DFT results

normal spinel MgAl₂O₄
functional: revPBE
longitudinal acoustic velocity (vL): 9.38 km s⁻¹
transverse sound velocity vt: 5.28 km s⁻¹
Debye characteristic temperature: 800 K
lab value: longitudinal speed of sound 9.76 km/s (spinel, single crystal, 298 K, Hill average from single-crystal elastic constants), transverse speed of sound 5.65 km/s (spinel), Debye temperature 862 K (spinel, single crystal, 298 K, from elastic constants, natural, ordered)

rocksalt VO (space group Fm-3m)
functional: BEEF-vdW
longitudinal acoustic velocity (vL): 6.48 km s⁻¹
transverse sound velocity vt: 3.29 km s⁻¹
Debye characteristic temperature: 455 K
lab value: Debye temperature 614 K

amorphous Si₀.₅₇B₀.₃₁Al₀.₁₂O₀.₅₉₇N₀.₇₉₂
functional: r2SCAN+rVV10
remark: a learned potential made the glass
longitudinal sound speed cL: 8.49 km s⁻¹
transverse speed of sound: 4.86 km s⁻¹

MnGa₄ (space group Im-3m)
functional: rVV10
longitudinal acoustic velocity (vL): 5.11 km s⁻¹
transverse sound velocity vt: 3.09 km s⁻¹
Debye characteristic temperature: 387 K
lab value: Debye temperature 389 K (cubic PtHg4 type, calorimetric, relaxation calorimetry)

CrB-type ZrNi
functional: r2SCAN
longitudinal acoustic velocity (vL): 5.14 km s⁻¹
transverse sound velocity vt: 2.27 km s⁻¹
Debye characteristic temperature: 293 K
lab value: Debye temperature 270 K (CrB type)

L21 Ni₂ZrSn
functional: LAK
longitudinal acoustic velocity (vL): 5.06 km s⁻¹
transverse sound velocity vt: 2.44 km s⁻¹
Debye characteristic temperature: 318 K
lab value: Debye temperature 318 K (calorimetric, low-temperature specific heat)